[DFT-r2SCAN] Nb₄O₅ (#137): magnetic moment = 0.00 μB per atom
[r2SCAN+SOC] CoPt2Zn (I4/mmm): spin magnetisation = 0.49 T
[DFT-r2SCAN] Sr₂YLaIr (#123): formation energy = -0.05 eV per atom
[DFT-r2SCAN] Y₃Ga₉Al₂ (#71): unscreened plasma energy of free electrons = 4.40 eV, least unscreened plasma energy over polarisations = 3.65 eV, lowest plasmon = 14.31 eV, plasmonic quality −ε1/ε2 at 633 nm = 0.35, sunlight absorbed by an opaque piece = 30 %, daylight through a 10 nm film = 14 %
[rVV10] SnSSe (C2/m), sheet, 1 layer: cleavage energy = 0.36 J/m²
[r2SCAN+rVV10] K₂Ce₂VS₆ (#12): calculated band gap = 0.34 eV
[SOGGA] L12 Ni3Sn (Pm-3m): volume = 12.3 Å³ per atom; vs observed: volume = 13.03 Å³/atom (diffraction)
[DFT-r2SCAN] La3RuAg2 (Immm): mean Bader basin volume (La) = 25.1 Å³, mean Bader basin volume (Ru) = 31.1 Å³, mean Bader basin volume (Ag) = 33.7 Å³
[DFT-r2SCAN] Ta₂MnRu (#123): states at Fermi level with spin-orbit coupling = 0.68 per eV per atom, cohesive energy with spin-orbit coupling = 6.33 eV/atom
[DFT-HSE06] cubic Y2O3 (Ia-3), Al on Y's site next to Al on Y's site (remark: the host may rearrange around Al_Y–Al_Y(+2); shallow levels aren't counted): highest stable charge = 2 e
[PBE0] ordered Hf₀.₅Zr₀.₅O₂ (#7), vacancy on the Zr sublattice paired with an interstitial H atom, alloy in an ordered configuration (remark: v_Zr–H_i(-5) may not be converged; v_Zr can rearrange into a lower defect): binding energy (positive if they attract) (v_Zr(-4) + H_i(-1) → v_Zr–H_i(-5)) = 0.15 eV
[DFT-r2SCAN] ordered BaPt₂Sb₁.₅As₀.₅ (#115): permittivity at 633 nm (ε1) = -3.5, permittivity at 633 nm (ε2) = 12
[DFT-HSE06] SrCuAlSi₂S₇ (#144): calculated least direct gap = 2.78 eV
[DFT-r2SCAN] Cs₃SrZn₂F₉ (#164): hole mass (in the ab plane) = 2.8 m_e, hole mass (along c) = 3.0 m_e
[r2SCAN shifted to the HSE06 gap+SOC] BaInBi (#156): refractive index at long wavelengths = 5.30, electronic permittivity = 28.0, refractive index at 589 nm = 3.68, birefringence at long wavelengths = 1.508, birefringence at 589 nm = 0.454, onset of direct absorption at 1 per μm = 0.37 eV
[DFT-r2SCAN] Mg₃Cu₄Al₇ (#12): interband ε2 (0.5 eV) = 106, interband ε2 (0.75 eV) = 72, interband ε2 (1 eV) = 63, interband ε2 (1.25 eV) = 49, interband ε2 (1.5 eV) = 40, interband ε2 (2 eV) = 31
[DFT-HSE06] triclinic copper(II) tungstate, (001) surface, top layer O, then CuO, from the bulk band edges: surface electron affinity = 4.60 eV
[r2SCAN+U] CrSnO₄ (#12), at T = 600 K: lattice thermal conductivity (a) = 8.6 W/(m K), lattice thermal conductivity (b) = 12 W/(m K), lattice thermal conductivity (c) = 17 W/(m K)
[DFT-r2SCAN] SrGaS₃ (#2): volume = 24.0 Å³ per atom
[r2SCAN+rVV10] amorphous Ta-Si-Hf-Al-O (cation ratio Ta:Si:Hf:Al = 54:18:17:11) (remark: a learned potential made the glass): harmonic heat capacity (100 K) = 0.138 J/(g K), harmonic heat capacity (150 K) = 0.204 J/(g K), harmonic heat capacity (200 K) = 0.256 J/(g K), harmonic heat capacity (250 K) = 0.297 J/(g K), harmonic heat capacity (300 K) = 0.329 J/(g K), harmonic heat capacity (400 K) = 0.373 J/(g K)
[DFT-r2SCAN] CuRh2Se4 (C2/m): nearest neighbours (Rh–Se) = 2.47 Å, nearest neighbours (Cu–Se) = 2.55 Å
[strained cells' levels (r2SCAN, without spin-orbit coupling)] ordered Cd₀.₂₅Zn₀.₇₅S (#215): holes' deformation potential = 1.9 eV
[DFT-PBEsol] Ca₂BiScS₅ (#36), at 6 GPa: calculated smallest direct gap = 1.888 eV
[r2SCAN+rVV10] F-43m InP(100) on Fm-3m MgO(100): work of separation = 0.70 J/m², shortest distance across = 2.27 Å, interface dipole = 1.22 eV
[DFT-r2SCAN] AlPS2 (P2/c): density of states within about 0.2 eV of the Fermi level = 0.206 states/eV per atom
[WC] CsLiCdS2 (I-4m2): electron effective mass = 0.24 electron masses
[DFT-r2SCAN] La₃Si₂O (#15): density = 5.35 g/cm³
[DFT-PBEsol] TiCo3 (I4/mmm): elastic constant C12 = 180.2 GPa, elastic constant C13 = 181.3 GPa, elastic constant C33 = 254.8 GPa, elastic constant C44 = 121.2 GPa, largest spin moment on one atom = 1.171 μB, Poisson's ratio (Hill average) = 0.329
[r2SCAN+D3(BJ)-ATM] ScOBr (Pmmn), sheet, 2 layers: cleavage energy = 0.19 J/m²
[DFT-PBEsol] Cu₂SiSeS₂ (#9): bulk modulus = 87 GPa
[DFT-r2SCAN] LaCuGa₃ (#119): reflectance (450 nm) = 57 %, reflectance (550 nm) = 56 %, reflectance (633 nm) = 53 %, reflectance (650 nm) = 53 %
[DFT-r2SCAN] Ca₂Mg₂Cu (#72): width of hyperbolic range = 0.00 eV, mean interband ε2 from 800 to 2500 nm = 43